First-principles data

GGA-PBEsol gives rock-salt SrTe (uniaxial strain ∥ [001]: -2%) a strain energy per atom of 4.235 meV/atom and a uniaxial stress (+ tensile, − compressive) of -1.911 GPa.

PBEsol with the coupling to phonons predicts that monoclinic LiYCSe (C2/m) has a γ of 3.67 mJ/(mol K²).

r2SCAN+rVV10 gives the (001) face of MnP-type PdGe (Pnma) (remark: perhaps lowered by a distortion) a surface energy σ of 1.3 J m-2.

HSE06@PBE gives wurtzite BP (P63mc) (uniaxial strain ∥ [0001]: +1%) a theoretical VBM–CBM gap of 1.7 eV. Measurements on unstrained BP (adamantine, F-43m) find a band gap of 2.0 eV (300 K).

HSE predicts that rhombohedral K4PtTe2 (R-3m) has a theoretical VBM–CBM gap of 2.3 eV.

GGA-PBEsol predicts that rhombohedral PtCoO2 (R-3m) ((0001) in-plane biaxial strain of +1.5%) has a near-Fermi-level density of states (DOS, window half-width ≈ 0.2 eV) of 0.149 states/eV per atom, a free-carrier plasma energy averaged over all directions of 4.588 eV, a free-carrier plasma energy in the ab plane of 5.619 eV, a basal-plane ρλ of 14.76 10⁻¹⁶ Ω m², a strain energy per atom of 6.178 meV/atom and an average in-plane normal stress (+ tensile, − compressive) of 6.455 GPa.

r2SCAN+U predicts that cubic Cs2AgMoF6 (Fm-3m) has a volumetric mass density of 5.28 g/cm3.

PET-OMAD-S (machine-learned potential) predicts that tetragonal ordered In0.25Ga0.5Al0.25P (P-4m2) has a directionally averaged lattice thermal conductivity κ_L at 300 K of 29.14 W/(m·K), a κ_L perpendicular to c at 300 K of 33.29 W/(m·K), a κ_ph ∥ c at 300 K of 20.84 W/(m·K) and a Tr(κ_L)/3 at 300 K with zero isotopic mass variance of 29.70 W/(m·K).

r2SCAN+rVV10 gives Cs4HgBi2 (P21/m) a volumetric mass density of 5.58 g/cm3, an energy relative to competing phases of 7 meV/atom and a cohesive energy of the solid of 1.80 eV per atom.

r2SCAN+D4 predicts that the (110) surface of beta-cristobalite SiO2 (I-42d) (8.8 Å film) has a theoretical VBM–CBM gap of 4.3 eV. In experiments on bulk SiO2 (amorphous, fused silica), the band gap is 9.0 eV (298 K).

r²SCAN gives B1 LiF (uniaxial strain ∥ [001]: +1.5%) a direction-averaged hole mass m_h (harmonic mean) of 2.265 m0, a strain energy per atom of 0.491 meV/atom and a uniaxial stress (+ tensile, − compressive) of 1.720 GPa.

GGA-PBE gives tetragonal PdCuTi4 (P4/mmm) a near-E_F spin polarization of 3.35 % and a largest on-site spin moment of 0.262 μ_B.

r²SCAN gives PdAg2S (Cmcm) a volumetric mass density of 8.47 g/cm3, an energy relative to competing phases of 38 meV/atom, a cohesive energy of the solid of 3.39 eV per atom and a D(E_F) of 0.10 per eV per atom.

r²SCAN predicts that fluorite-type AuGa2 (uniaxial strain ∥ [001]: +2.4%) has a theoretical VBM–CBM gap of 0.0 eV. In experiments on unstrained AuGa2 (CaF2 type, Fm-3m), the band gap is 0 eV (a metal, no gap).

WC gives galena (PbS) ((111) in-plane biaxial strain of +1.5%) a strain energy per atom of 2.948 meV/atom and an average in-plane normal stress (+ tensile, − compressive) of 1.210 GPa.

GGA-PBE gives the (100) face of tetragonal HfSiSe (P4/nmm) (5.3 Å slab) a mean distance to the closest neighbouring atom of 2.629 angstrom, a distance between the top and bottom atomic planes of the slab of 3.639 angstrom and a smallest interatomic separation of 2.488 angstrom.

PET-OMAD, quasi-harmonic to first order (on a structure that the potential relaxed and DFT didn't) gives tetragonal HfTi2W5 (I4/mmm) an average linear thermal expansion coefficient at 300 K (machine-learning potential) of 7.2 ×10⁻⁶ K⁻¹, a linear thermal expansivity α averaged over 300–1000 K with a machine-learned force field of 7.5 ×10⁻⁶ K⁻¹, a Grüneisen γ (300 K, ML potential) of 1.79, an a-axis CTE at 300 K (MLIP) of 7.8 ×10⁻⁶ K⁻¹, an α_b (300 K, MLIP) of 7.8 ×10⁻⁶ K⁻¹ and a thermal expansion coefficient along the c axis at 300 K from a machine-learned potential of 6.1 ×10⁻⁶ K⁻¹.

Boltzmann equation in r2SCAN gives monoclinic Na2TlYO4 (P2/m) (temperature: 300) an orientationally averaged κ_lat at 300 K from r2SCAN of 4.09 W/(m·K).

r²SCAN predicts that rhombohedral Ti2AlB6 (R-3m) has a near-Fermi-level density of states (DOS, window half-width ≈ 0.4 eV) of 0.170 states/eV per atom and an E_mix (ref. TiB2 and AlB2, both P6/mmm) of 23.79 meV/atom.

r²SCAN predicts that BIBO (BiB3O6) has a volume per atom of 11 Å^3/atom. As measured, it has a volume of 11.13 Å³/atom (diffraction).

r2SCAN+U gives trigonal Na2BaCoV2O8 (P-3) a volume per atom of 13 Å^3/atom. As measured, Na2BaCoV2O8 (P-3m1) has a volume of 13.47 Å³/atom (293 K, diffraction).

r²SCAN gives monoclinic Lu4(BO3)2(CO3)3 (C2/c) a clamped-ion dielectric permittivity ε(∞) of 2.94, a wavenumber of the lowest optical phonon at the Γ point of 49 cm-1 and a highest phonon frequency at Γ with the non-analytical term correction of 1624 cm-1.

r²SCAN predicts that ThFeAsN (P4/nmm) has a volume per atom of 18 Å^3/atom.

GGA-PBEsol gives cubic V3AuN (Pm-3m) a theoretical VBM–CBM gap of 0.0 eV.

r²SCAN predicts that LuRuRhSn (F-43m) has a formation energy of -0.7 eV per atom.

r2SCAN+rVV10, for one domain at 0 K predicts that orthorhombic K2TeS2 (Imm2) has a magnitude of the longitudinal piezoelectric coefficient d_33 along c of 89.4 pC/N.

rev-vdW-DF2 gives cubic SrTiO3 (Pm-3m) a formation energy of -3.4 eV per atom. Experiment gives it a formation enthalpy of -1670.7 kJ/mol (cubic, 298 K).

PBE0 gives triclinic RbAlW2O8 (P-1) a theoretical VBM–CBM gap of 6.5 eV.

r2SCAN+rVV10 predicts that RbZn4AsP2 (P4/mmm) has a volumetric mass density of 4.82 g/cm3, an energy relative to competing phases of 11 meV/atom and a cohesive energy of the solid of 2.60 eV per atom.

PBEsol+DMFT at 600 K, paramagnetic predicts that RbFeF4 (P-62m) (double counting: following, kelvin: 600) has an energy gap from paramagnetic DMFT of 5.4 eV, a DMFT long-time local moment along one axis in the paramagnetic state, maximum over sites of 4.8 μ_B and a largest equal-time local moment along one axis in DMFT of 4.82 μ_B.

HSE predicts that C2ON2 (Cmc21) has a theoretical minimum direct band gap of 4.24 eV.

r²SCAN gives cubic ThXeO4F4 (F-43m) an electronic dielectric permittivity ε_el (r2SCAN meta-GGA) of 1.86.